Calculated properties

When SnS (Pnma) is measured, the electronic permittivity is 19 (single crystal, along b, 300 K, oscillator fit to polarised far-infrared reflectivity).
Q: What does r2SCAN give for SnS (Pnma) (remark: a coarse k-mesh leaves it low)?
A: The electronic permittivity is 12.1.

Task: estimate the HSE06 result for VTe (No. 129).
Answer: computed least direct gap 0.74 eV

Task: estimate the r2SCAN with HSE06 band edges result for Zr on Sr's site in SrZr6O2F22 (P63mc) (remark: further charges may be stable; The perfect crystal gains by a distortion that a defect or a carrier set off in another calculation, so it is probably unstable at 0 K, and these numbers are for the undistorted form).
Answer: unpaired electrons (charge +2) 0.00 and unpaired electrons (charge +1) 1

Q: What does MACE-MPA-0 (machine-learned potential) give for Ti4NiGaC2 (P-6m2)?
A: The bulk modulus is 144 GPa.

Q: What does DD-RSH-CAM give for Cu vacancy in BaCu2SnS4 (P3121)?
A: The transition level above valence band (0/-1) is 0.77 eV and the transition level below conduction band (0/-1) is 1.44 eV.

Q: What does PBEsol give for B at the C position (site 2 of 3) in GeSi5C5Sn (No. 143) (1 in 30) (remark: doubtful: the moment doesn't fit the electron count, so bands are partly filled on this k-mesh)?
A: The net spin moment of the cell is 0.554 μB and the largest spin moment on one atom is 0.072 μB.

Task: estimate the r2SCAN+rVV10 result for C6H8O6U (No. 2).
Answer: distance to the next valence band 0.00 eV

Task: estimate the r2SCAN+U+rVV10 result for CoSbF6 (No. 2).
Answer: density 4.61 g/cm³ and energy above competing phases 32 meV/atom

Task: estimate the HSE06 result for Mn6SiGe2 (No. 189) (remark: doubtful).
Answer: lowest optical phonon at the zone centre (negative if imaginary) 124.1 cm⁻¹

Task: estimate the Hartree-Fock result for InGa3Al2N6 (No. 21) (-1% biaxial strain in the (001) plane).
Answer: computed smallest direct gap 10.51 eV

Experimentally, TiO2 (Pbcn) has a band gap of 3.18 eV (powder, nanostructure, valence-loss EELS and UV-VIS diffuse reflectance).
Task: estimate the G0W0 with the Bethe-Salpeter equation (from r2SCAN) result for columbite TiO2 (remark: estimated for the indirect exciton, with the direct one at 3.84 eV).
Answer: computed optical gap by G0W0 and the Bethe-Salpeter equation 3.76 eV

Q: What does r2SCAN give for Li2ThGe2 (P21/m)?
A: The computed band gap is 0.00 eV.